Computed values

compound  space group  system  method  remark  calculated energy gap [eV]  expt.
SnZrSe$_{2}$Te$_{2}$  Pm  -  BEEF-vdW  -  0.00  -
Cu2IrHg  P4/mmm  -  MS-B86bl  -  0.00  -
Ba3MgIr2O9  P63/mmc  -  DFT (r2SCAN)  -  0.00  -
Be$_{8}$ReMo$_{3}$  P3m1  -  DFT (r2SCAN)  -  0.00  -
chalcopyrite zinc tin diarsenide  -  (001) plane strained biaxially by +0.5%  evGW@r²SCAN  -  0.61  unstrained ZnSnAs2 (chalcopyrite, I-42d): band gap 0.73 eV (300 K)
GaRhSc$_{2}$  Fm$\bar{3}$m  -  DFT (r2SCAN)  -  0.00  -
Au$_{4}$Cu$_{22}$Pt  F$\bar{4}$3m  -  DFT (r2SCAN)  -  0.00  -
BiSbTe$_{3}$  R3m  -  vdW-DF-cx  without spin-orbit coupling  0.09  -
MnCu$_{2}$AgSe$_{4}$  I$\bar{4}$2m  -  hybrid DFT (HSE06)  -  0.00  -
kotulskite (PdTe)  P63/mmc  +2.25% shear strain between [0001] and [1-100]  DFT (r2SCAN)  -  0.00  unstrained PdTe (P63/mmc): band gap 0 eV (a metal, no gap)
praseodymium oxytelluride (Pr$_{2}$O$_{2}$Te)  I4/mmm  -  hybrid DFT (HSE06)  doubtful  2.64  optical gap 2.6 eV (roughly, at an unstated temperature, from a diffuse-reflectance Tauc plot, on a powder)
LaPtSbO6  P312  -0.8% biaxial strain in the (0001) plane  hybrid DFT (HSE06)  -  4.21  -
TbOF  P2$_{1}$/c  -  hybrid DFT (HSE06)  4f levels left out  6.51  -
TiIn$_{2}$F$_{6}$  C2/m  -  hybrid DFT (HSE06)  -  1.99  -
La2Pd4Pt2In  C2/m  -  hybrid DFT (HSE06)  -  0.00  -
Al3GaC2O2  Fmm2  -  hybrid DFT (HSE06)  -  1.95  -
Ir$_{3}$Rb$_{2}$CsS$_{6}$  Cm  (001) plane strained biaxially by -1%  vdW-DF  -  1.37  -
C$_{15}$H$_{12}$ClNO$_{5}$  P$\bar{1}$  -  hybrid DFT (HSE06)  -  3.35  -
Zn$_{7}$Mo  Fm$\bar{3}$m  -  DFT (PBEsol)  -  0.00  -
ordered Lu$_{2}$In$_{0.5}$Ga$_{0.5}$N  P$\bar{6}$m2  same cell size and shape as Y$_{4}$InGaN$_{2}$  hybrid DFT (HSE06)  -  0.00  -
Ni$_{3}$ZnSr$_{2}$Si$_{4}$N$_{2}$  C222  -  DFT (LDA)  -  0.00  -
thallium(I) hexafluoroarsenate (TlAsF$_{6}$)  R$\bar{3}$  -  hybrid DFT (HSE06)  -  6.25  -
Pb4GeTe5  Immm  -  hybrid DFT (HSE06)  -  0.94  -
MnRb$_{2}$TeO$_{6}$  P$\bar{3}$1c  -  r²SCAN+U  -  2.64  -
cubic dicalcium stannide  -  uniaxially strained by +2% along [001]  DD-RSH-CAM  -  0.94  unstrained Ca2Sn (PbCl2 type, Pnma): band gap 0.9 eV
PdTi austenite  -  under 5 GPa  hybrid DFT (HSE06)  -  0.00  -
Zr6AgZn5  Immm  -  DFT (r2SCAN)  -  0.00  -
RbCdSbBr3Cl3  P1  -  rSCAN  -  3.42  -
HfBaSe$_{3}$  C222$_{1}$  -  hybrid DFT (HSE06)  -  0.21  -
AlLa$_{3}$S  Pm$\bar{3}$m  same cell size and shape as La$_{3}$ScS  hybrid DFT (HSE06)  -  0.00  -
CaAg2SnS4  P-42m  -  hybrid DFT (HSE06)  -  1.80  -
MnSc2UO8  Cmmm  -  r²SCAN+U  -  1.71  -